Simulation summary

Compound	Space group	System	Theory	Remark	Result	experimental value
Fm-3m SrF2(110) on Pm-3m FeCo(110)	-	-	r2SCAN+rVV10	an idealized interface; this method failed its lab check	inverse interface capacitance (electronic response only) -0.3 m²/F; clamped-ion equivalent oxide thickness change ΔEOT -0.1 angstrom	-
HfPt6In	P4/mmm	-	r2SCAN	-	G-modulus 84.7 GPa; elastic modulus (E) 226 GPa; Poisson's ratio (μ) 0.34; density 18.8 g/cc; bulk modulus (K) 230 GPa; universal anisotropy index (5G_V/G_R + K_V/K_R − 6) 0.37	-
C8H5NO4	Pna2_1	-	r2SCAN+rVV10	-	N 2p orbital occupancy per atom 1.9; nitrogen 2p band centre (filled states only, valence band top at zero) -7.25 eV	-
PbNd2Si2S8	Cc	-	HSE06	4f levels left out	calculated band gap 3.1 eV	-
Fe4PtPd2Ni3	P4mm	-	PBEsol	-	elastic stiffness constant C13 168.6 GPa; elastic stiffness constant C33 294.7 GPa; elastic stiffness constant C44 116.9 GPa; maximum atom-resolved spin moment 2.817 Bohr magnetons; Poisson's ratio (Voigt–Reuss–Hill average) 0.312; v_L (polycrystal) 5.540 km/s	-
MgRhAu2	P4/mmm	-	r2SCAN	-	plasma energy ħω_p 5.38 eV; RMS Fermi velocity 5.83 ×10⁵ m/s; product of electrical resistivity ρ and carrier mean free path λ 10.6 ×10⁻¹⁶ Ω m²; minimum unscreened plasma frequency 5.35 eV; largest principal value of ω_p 5.44 eV; ρλ along the most favorable axis 10.0 ×10⁻¹⁶ Ω m²	-
EuInCl3	Cmcm	-	r2SCAN+rVV10 shifted to the HSE06 gap	-	refractive index for 589 nm light polarised parallel to the a-axis 2.03; real part of the refractive index for E ∥ b at 589 nm 1.98; index of refraction for c-polarized light (589 nm) 1.96	-
Mg4TiAg	P4/mmm	-	PBEsol+DMFT	-	calculated band gap 0.0 eV	-
wurtzite BeTe	-	+2.4% (0001) biaxial strain, out-of-plane dimension fixed	r2SCAN	-	strain energy E_s 11.86 meV atom⁻¹; half-trace of the in-plane stress tensor (compression negative) 3.326 GPa	-
AgGaS2	P3m1	-	OFR2	-	average volume per atom 18 Å^3/atom	AgGaS2 (I-42d): volume = 21.15 Å³/atom (diffraction)
Zr4GaGe	I422	-	r2SCAN	-	Ge 4s orbital occupancy per atom 1.3; mean energy of the filled germanium 4s states measured from the Fermi level -8.73 eV; Ge 4p orbital occupancy per atom 3.0; mean energy of the filled germanium 4p states measured from the Fermi level -2.67 eV	-
NiPd2Cu	P4/mmm	-	r2SCAN	-	plasma energy ħω_p 6.01 eV; RMS Fermi velocity 4.69 ×10⁵ m/s; product of electrical resistivity ρ and carrier mean free path λ 8.90 ×10⁻¹⁶ Ω m²; minimum unscreened plasma frequency 5.89 eV; largest principal value of ω_p 6.06 eV; ρλ along the most favorable axis 8.26 ×10⁻¹⁶ Ω m²	-
Au6Sn2Bi	C2/c	-	r2SCAN	-	V_zz at the Sn nucleus 6.45 ×10²¹ V/m²; electric field gradient asymmetry η at the tin nucleus 0.17; V_zz at the Bi nucleus 27.5 ×10²¹ V/m²; electric field gradient asymmetry η at the bismuth nucleus 0.82; size of the Bi NMR quadrupolar coupling C_Q 280 MHz; Bi NQR frequency ν_NQR (highest line) 44.0 MHz	-
tetragonal BaO2	-	neutral O vacancy (V(O)), O-rich	r2SCAN	-	formation energy before geometry optimization 1.27 eV; change in total magnetic moment 0.0 Bohr magnetons	-
Co2MoAl	Fm-3m	-	r2SCAN	-	density 7.96 g/cc; cohesive energy of the solid 4.88 eV per atom; N(E_F) 0.63 per eV per atom	-
Rb5CuO2Te	P4/mmm	-	PBEsol	-	lowest zone-centre optic mode frequency (negative when imaginary) 44.98 cm^-1	-